Co2 P1 S3 in P21 | r2SCAN | volumetric mass density: 4.99 g/cm3 | energy relative to competing phases: 36 meV atom⁻¹ | E_coh per atom: 4.10 eV atom⁻¹ | density of states at the Fermi level: 0.22 per eV per atom
C4H5AgN2 in P21/c, holes | HSE06 + SOC | Seebeck coefficient at 300 K and a carrier concentration of 1e+18 cm⁻³: 713 μV K⁻¹ | Seebeck coefficient at 300 K and a carrier concentration of 1e+19 cm⁻³: 515 μV K⁻¹ | Seebeck coefficient at 300 K and a carrier concentration of 1e+20 cm⁻³: 317 μV K⁻¹ | Seebeck coefficient at 300 K and a carrier concentration of 1e+21 cm⁻³: 122 μV K⁻¹
Ba1 Li2 Mn1 O8 V2 in P-3, at T = 600 K | r2SCAN+U | 3rd-order/2nd-order force ratio in percent for thermal displacements with classical statistics: 23 | percentage of the inverse lifetime of heat-carrying phonons due to four-phonon collisions: 15 | coherence contribution to lattice thermal conductivity in percent: 28
C16H12N2S in P-1 | r2SCAN+rVV10 | C 2p PDOS per atom integrated over occupied states: 2.8 | mean energy of the filled carbon 2p states measured from the valence band edge: -4.98 eV | H 1s PDOS per atom integrated over occupied states: 0.7 | mean energy of the filled hydrogen 1s states measured from the valence band edge: -5.63 eV | N 2p PDOS per atom integrated over occupied states: 3.5 | mean energy of the filled nitrogen 2p states measured from the valence band edge: -3.80 eV
Co4 Ni1 Pt1 in P6/mmm | r2SCAN | lowest optical-branch frequency at the BZ center (negative for an imaginary mode): -71.50 cm⁻¹
Eu1 O6 Ra1 Sb1 Sr1 in C2/c | r2SCAN | μ_0M_s: 0.46 T
RbCo2PdBr8 in P-1 | r2SCAN+U+rVV10 | hole effective mass along a direction 16° from [1−1−1]: 1.1 m₀ | hole effective mass at 29° from the b axis: 2.4 m₀ | hole effective mass along a direction 21° from [1−11]: 5.7 m₀
Au5 Ge2 Sn2 in C2/m | r2SCAN | width of the hyperbolic frequency range: 0.00 eV | average interband ε₂ between 800 and 2500 nm: 52
Co1 Fe3 Si4 Y2 in P4/nmm | r2SCAN (remark: the magnetic order is undecided) | net magnetic moment μ: 0.74 Bohr magnetons per atom
Fe1 Ni3 in I4/mmm | MS1 | atomic volume: 10.7 A^3/atom [experimental value: Fe1 Ni3 (Pm-3m): volume 11.14 Å³/atom (diffraction)]
Fe4 Pd4 Rh1 in I4/mmm | r2SCAN | real part ε1 of the complex permittivity for 633 nm light: -5.6 | imaginary relative permittivity (2nk) at 633 nm: 33
Fe1 Li2 S4 Si1 in Pmn21 | r2SCAN | maximum magnetic moment on an individual atom: 3.30 μ_B | μ_0M_s: 0.00 T | energetic preference for ferromagnetism over the lowest-lying alternative ordering: -2 meV per magnetic atom
film of monoclinic Ba2ZnO3(001) on tetragonal AgAlS2(101) | r2SCAN+rVV10 | work of separation: 2.13 J/m² | minimum interfacial distance: 1.73 Å | interface dipole potential: -2.68 eV
Bi1 Hf1 in P213 | r2SCAN | real part ε1 of the complex permittivity for 633 nm light: 8.4 | imaginary relative permittivity (2nk) at 633 nm: 19
LaV3O9 in P21/m | r2SCAN | Froehlich coupling parameter of the electron polaron: 4.91 | conduction-band polaron binding energy: 291 meV | hole Fröhlich coupling constant: 6.96 | average LO phonon energy: 57 meV
Ag3 Au4 Pt2 in C2/m | r2SCAN | g(EF): 0.27 per eV per atom